Within DFT-r2SCAN, Cu(BF4)F (C2/c) (remark: without LO-TO splitting) is found to have an ω_max(Γ) of 1123 cm-1. Mg3BN3 (P63/mmc) ((0001) plane strained biaxially by -1.5%) was studied in DFT-HSE06 (remark: without LO-TO splitting), where its ω_max(Γ) equals 1886 cm-1. YBi2O4F (P4/mmm) was studied in DFT-r2SCAN (remark: has imaginary modes; without LO-TO splitting), where its ω_max(Γ) equals 563 cm-1. Within PET-MAD-S 1.6 (machine-learned potential), ordered In0.75Ga0.25Sb (Pmm2) (remark: without LO-TO splitting) is found to have an ω_max(Γ) of 201 cm-1. LaY2TiO (P4/mmm) was studied in SevenNet-0 (machine-learned potential) (remark: without LO-TO splitting), where its ω_max(Γ) equals 177 cm-1. LaAu3Sc4O12 (Im-3) was studied in DFT-r2SCAN (remark: without LO-TO splitting), where its ω_max(Γ) equals 601 cm-1. Within DFT-PBEsol, TaPd5Si (P4/mmm) (remark: without LO-TO splitting) is found to have an ω_max(Γ) of 357 cm-1. Heusler TaRu2Al (Fm-3m) was studied in DFT-r2SCAN (remark: without LO-TO splitting), where its ω_max(Γ) equals 307 cm-1. Within DFT-r2SCAN, Mg2ZnHgS4 (P-42m) (remark: without LO-TO splitting) is found to have an ω_max(Γ) of 352 cm-1. Within r2SCAN+rVV10, Ag2MnGaSe4 (I-4) (remark: without LO-TO splitting) is found to have an ω_max(Γ) of 242 cm-1. Within PET-OMat-S (machine-learned potential), InAl2NSb2 (Cm) (remark: without LO-TO splitting) is found to have an ω_max(Γ) of 786 cm-1. gamma′-TaCo3 was studied in PET-MAD-S 1.6 (machine-learned potential) (remark: without LO-TO splitting), where its ω_max(Γ) equals 262 cm-1. monoclinic HfO2 (P21/c) was studied in r2SCAN+D3(BJ)-ATM (remark: without LO-TO splitting), where its ω_max(Γ) equals 774 cm-1. When it is measured, the highest zone-centre phonon is 773 cm⁻¹ (Raman scattering). Within PET-OMat-S (machine-learned potential), Sc3Ru2Au (Cmmm) (remark: without LO-TO splitting) is found to have an ω_max(Γ) of 262 cm-1. Within r2SCAN+rVV10, BaIn2As2 (P2/m) (remark: without LO-TO splitting) is found to have an ω_max(Γ) of 215 cm-1. Within DFT-PBEsol, ordered BaPdTe0.75Se0.25 (Imm2) (+3% biaxial (010) strain at constant perpendicular cell length) (remark: without LO-TO splitting) is found to have an ω_max(Γ) of 139 cm-1.